DFT results

| Formula | Symmetry | System | Functional | Energy gap at the PBEsol+U+V level [eV] | expt. |
|---|---|---|---|---|---|
| orthorhombic YMO | Pnma | element: Mn | PBEsol+U+V (U and V by linear response) | 1.13 | YMnO3 (P63cm): optical gap = 1.35 eV (powder, absorption edge) |